First-principles data

Ru3AgCu4 in Cm, on the lattice of Co3AgCu4
functional: DFT-HSE06
computed E_gap: 0.00 eV

LiGe2P3 in Imm2
functional: RS-DDH
computed E_gap: 0.75 eV

AgAuSb in F-43m, (1 1 0) slab, 9.1 Å thick
functional: DFT-HSE06
computed E_gap: 0.00 eV

PbAg2SrCl6 in R-3, under uniaxial strain of -1.5% in the [1-100] direction
functional: MN12-SX
remark: doubtful: the k-points may have missed a band edge, or a crossing of bands
computed E_gap: 4.59 eV

Bi2SeCl in R-3m
functional: DFT-HSE06
computed E_gap: 0.00 eV

CrCs5Cl8 in Cmmm
functional: DFT-HSE06
computed E_gap: 4.26 eV

RbBiC2O6 in P21
functional: DFT-HSE06
computed E_gap: 5.53 eV

SnBe7Cu16CaSi7Te32 in P-42m
functional: HSEsol
computed E_gap: 0.78 eV

GaAlCs2C4O12 in P-1, under uniaxial strain of -2% in the [100] direction
functional: DFT-HSE06
computed E_gap: 6.17 eV

CeRb2Cl4F2 in C2/m
functional: DFT-HSE06
computed E_gap: 3.26 eV

MnGaB in Cmmm
functional: r2SCAN+rVV10
computed E_gap: 0.00 eV

Zr2GeSiSe2 in P-4m2
functional: DFT-HSE06
computed E_gap: 0.00 eV

(BaxSr1−x)2In2O5 (x = 0.643) in Ima2, random-alloy phase
functional: DFT-HSE06
computed E_gap: 2.26 eV

AgTi6Ge in P-6m2, using the Ti6AgSn cell parameters
functional: HISS
computed E_gap: 0.00 eV

InGa5Sb3As3 in P3m1
functional: HSE12
computed E_gap: 0.33 eV

MnCuCs2I6 in I4/mmm
functional: r2SCAN+U+rVV10
computed E_gap: 0.30 eV

Ba2Cu in Amm2
functional: DFT-HSE06
computed E_gap: 0.00 eV

Sn2Mg6Sr3Si3 in P63/m
functional: DFT-HSE06
computed E_gap: 0.50 eV

gamma′-Ni3Al in Pm-3m, +2.4% biaxial strain in the (110) plane
functional: WC
computed E_gap: 0.00 eV
lab value: unstrained Ni3Al (Cu3Au type, Pm-3m): band gap 0 eV (a metal, no gap)

Fe2LuO4 in C2/m
functional: DFT-HSE06
computed E_gap: 0.66 eV
lab value: Fe2LuO4 (R-3m): optical gap 0.5 eV (roughly, the onset of charge transfer from Fe²⁺ to Fe³⁺, at an unstated temperature, from optical transmittance, on a single crystal)

SrBa2SO6 in Fm-3m, 1.5 GPa
functional: sX-LDA
computed E_gap: 5.43 eV

AuYSi in P63/mmc
functional: DFT-r2SCAN
computed E_gap: 0.00 eV

ZnMgO2 in I41/amd
functional: TPSSh
computed E_gap: 2.93 eV
lab value: Mg0.5Zn0.5O (alloy): band gap 4.5 eV (film, metastable solid solution)

Nb3Ta5 in P4/mmm, biaxially strained by +1.5% in the (001) plane
functional: SCAN
computed E_gap: 0.00 eV